palladium disulfide in C2/m, p-type carriers by HSE06+SOC -> thermopower S with 1e+18 carriers/cm³ at 600 K 594 uV/K, thermopower S with 1e+19 carriers/cm³ at 600 K 400 uV/K, thermopower S with 1e+20 carriers/cm³ at 600 K 212 uV/K, thermopower S with 1e+21 carriers/cm³ at 600 K 65 uV/K
LaYI3Br3 in R3 by r2SCAN+U ΔSCF, scaled to measurement -> estimated energy of the first Ce³⁺ 4f–5d absorption band 3.31 eV
Na6CeO5 in I4mm, 300 K by r2SCAN -> frequency at 50% cumulative lattice thermal conductivity 60 1/cm, frequency at 90% cumulative lattice thermal conductivity 263 1/cm
3R-tungsten disulfide in R3m, under 1 GPa by rev-vdW-DF2 -> softest optical mode frequency at q = 0 (negative if unstable) 293.3 1/cm, orientation-averaged phonon thermal conductivity at 300 K 121.2 W/(m·K), in-plane (⊥ c) lattice thermal conductivity at 300 K 179.4 W/(m·K), c-axis phonon thermal conductivity κ_ph at T = 300 K 4.955 W/(m·K), mean κ_lat of the monoisotopic crystal at T = 300 K 168.6 W/(m·K); vs expt.: WS2 (P63/mmc) at ambient pressure: thermal conductivity 53 W/(m K) (bilayer), thermal conductivity 124 W/(m K) (in the basal plane, 295 K), thermal conductivity 2.9 W/(m K) (along c, 295 K, frequency-domain thermoreflectance)
Fm-3m TiN(100) on Fm-3m CdF2(110), fit 2 by r2SCAN+rVV10 (remark: this method failed a lab check: work of separation) -> ideal work of separation 1.58 J m-2
C5H12ClN in P21/c by r2SCAN+rVV10 -> number of electrons in occupied 2p states per C atom 3.0, C 2p-band center vs. VBM (occupied states) -4.30 eV, number of electrons in occupied 1s states per H atom 0.6, H 1s-band center vs. VBM (occupied states) -5.01 eV, number of electrons in occupied 2p states per N atom 3.9, N 2p-band center vs. VBM (occupied states) -7.25 eV
Sr4SnS5 in I4, electrons in the conduction band by HSE06+SOC -> maximum power factor per unit relaxation time (PF/τ) for Seebeck magnitudes ≥ 100 μV/K at 300 K 31 ×10¹⁰ W/(m K² s)
Ca3Ni3PdO8 in R-3m by r2SCAN+U -> net spin moment 0.00 μB per atom
Zr3RuLi2 in P4/mmm by PET-OMAD-S (machine-learned potential) -> single-crystal elastic constant C44 42.27 GPa, polycrystalline Poisson's ratio ν (Hill average) 0.335, longitudinal wave speed c_L in a polycrystal 4.416 km s⁻¹, polycrystalline transverse sound velocity 2.198 km s⁻¹, θ_D from elastic constants 281.9 K
BaLaZnNbO6 in P1, at 300 K by r2SCAN -> κ_lat (a axis) 2.1 W/(m·K), b-axis lattice thermal conductivity 1.9 W/(m·K), lattice thermal conductivity along the c axis 2.0 W/(m·K)
TlTaSi3O9 in P-6c2 by r2SCAN -> mean Bader basin volume V_Bader of Tl 30.8 Å^3, mean Bader basin volume V_Bader of Ta 8.8 Å^3, mean Bader basin volume V_Bader of Si 2.8 Å^3, mean Bader basin volume V_Bader of O 16.4 Å^3
AcAg2Ge2 in I4/mmm by r2SCAN -> Ac 6d PDOS at E_F (states/eV/Ac atom) 0.38, Ac 5f PDOS at E_F (states/eV/Ac atom) 0.080, Ag 4d PDOS at E_F (states/eV/Ag atom) 0.054, Ge 4s PDOS at E_F (states/eV/Ge atom) 0.022, Ge 4p PDOS at E_F (states/eV/Ge atom) 0.28
La3AgSiS7 in P6_3, sulfur-on-silicon antisite defect, Δμ at the growth limit of lowest defect ΔH_f by r2SCAN with HSE06 band edges -> E_f(q = +2, E_F = E_VBM) 0.30 eV, E_f(q = +1, E_F = E_VBM) 0.97 eV, E_f(q = 0, E_F = E_VBM) 1.98 eV, E_f(q = -1, E_F = E_VBM) 3.64 eV, E_f(q = -2, E_F = E_VBM) 5.45 eV
TiVGaC in P-3m1 by r2SCAN, Reuss's bound at 300 K -> r2SCAN-calculated K_Reuss at 300 K 158.6 GPa
Fe3PtNi2 in Pmma by SevenNet-0 (machine-learned potential) -> V/N 12.1 Å³/atom
Cu2CdSnSe3S in Cm by r2SCAN -> calculated band gap 0.06 eV
boron carbide in Cm by r2SCAN -> V/N 7.2 Å³/atom
CsPbYI6 in P312 by r2SCAN+rVV10 -> convex hull distance ΔE_hull 45 meV atom⁻¹, energy of cohesion 3.22 eV atom⁻¹, ρ 4.39 g cm⁻³, energy of formation including the spin-orbit interaction -1.299 eV atom⁻¹
LiPaSnSe4 in Imma by r2SCAN+rVV10 -> number of electrons in occupied 4p states per Se atom 4.5, Se 4p-band center vs. VBM (occupied states) -2.61 eV
L10 PtPd by r2SCAN -> heat of formation -0.04 eV atom⁻¹
trigonal CaMg2As2 (0001) grown on rhombohedral NaTmS2 (0001) by r2SCAN+rVV10 -> ideal work of separation 0.52 J m-2, shortest film–substrate distance 2.76 Å, interface dipole 2.02 eV
BaCu4SnP2 in P4/mmm by r2SCAN -> number of electrons in occupied 5p states per Sn atom 3.1, band center ε_5p − E_F of occupied Sn states -3.19 eV, number of electrons in occupied 3p states per P atom 4.4, band center ε_3p − E_F of occupied P states -3.28 eV
orthorhombic CaHfO3 in Pnma, electrons by r2SCAN+SOC -> maximum power factor per unit relaxation time (PF/τ) for Seebeck magnitudes ≥ 100 μV/K at 300 K 7.7 ×10¹⁰ W/(m K² s)
Y2Au3Al4Sn in P-4m2 by r2SCAN -> stiffness coefficient c11 153 GPa, stiffness coefficient c12 60.9 GPa, stiffness coefficient c13 88.7 GPa, stiffness coefficient c33 140 GPa, stiffness coefficient c44 36.7 GPa, stiffness coefficient c66 43.6 GPa